Calculated properties

| formula | space group | system | method | remark | result | experiment |
|---|---|---|---|---|---|---|
| AuZn on Si(110) | - | - | r²SCAN with HSE06 band edges | this method failed its lab check | n-type Schottky barrier 0.66 eV; p-type Schottky barrier 0.46 eV | - |
| ordered Mg0.25Cd0.75O | P-43m | Mg vacancy, in the growth limit that most favours this defect | r²SCAN with HSE06 band edges | further charges may be stable | midgap formation energy 4.63 eV | - |
| Ag1 Co1 Ti1 | I4mm | - | HSE06 | - | c44 82.46 GPa; Poisson's ratio from the Hill-averaged bulk and shear moduli 0.306 | - |
| Cu1 H4 N1 Se4 W1 | P1 | - | r²SCAN+rVV10 | - | NN N–H separation 1.02 Å; NN W–Se separation 2.33 Å; NN Cu–Se separation 2.40 Å | - |
| Sc4MgRh2 | R-3m | - | r2SCAN | - | density of states at the Fermi energy 0.76 per eV per atom | - |
| Cu1 Mg1 P1 | F-43m | (110) surface, 6.1 Å thick layer | N12-SX | - | CBM depth below vacuum 3.25 eV | - |
| Al1 Er1 Ni1 | P-62m | - | r2SCAN | - | absorption cross section per unit volume of a small sphere in water from 400 to 700 nm 15 μm²/μm³; absorption cross section per unit volume of a small sphere in water from 700 to 1350 nm 7.0 μm²/μm³ | - |
| In1 P1 Sb1 Sr2 | P2_1/m | - | r²SCAN+rVV10 | - | Drude plasma frequency 1.94 eV; rms band velocity at the Fermi level 3.33 ×10⁵ m/s; interconnect figure of merit ρλ 46.8 ×10⁻¹⁶ Ω m²; ωp,min 1.56 eV; maximum plasma frequency 2.23 eV; ρλ product along the best axis 35.3 ×10⁻¹⁶ Ω m² | - |
| In1 S3 Sc1 | Cmc2_1 | - | r²SCAN+rVV10 and r²SCAN | - | square of the largest thickness-shear coupling factor k 2.1 %; thin-film piezo coefficient e31f (max.) 0.33 C/m2; energy harvesting figure of merit in the optimum orientation 0.8 GPa | - |
| Ag1 As4 Ca2 Pd3 | P-4m2 | - | r2SCAN | - | n(Pd 4d) per atom summed over filled states 9.3; centre of gravity of the occupied Pd 4d states with respect to the Fermi energy -3.53 eV; n(Ag 4d) per atom summed over filled states 9.8; centre of gravity of the occupied Ag 4d states with respect to the Fermi energy -5.11 eV; n(As 4s) per atom summed over filled states 1.7; centre of gravity of the occupied As 4s states with respect to the Fermi energy -11.25 eV | - |
| chalcopyrite CuGaSe2 | I-42d | -0.8% biaxial strain in the (110) plane | SevenNet-0 (machine-learned potential) | - | V/N 22.4 Å³/atom | unstrained CuGaSe2 (I-42d): volume 21.76 Å³/atom (293 K, diffraction) |
| Zr0.625Hf0.375O2 | Pbca | configurationally random alloy | r2SCAN | - | mean nearest-neighbor Hf–O bond distance 2.15 Å; mean nearest-neighbor Zr–O bond distance 2.16 Å | - |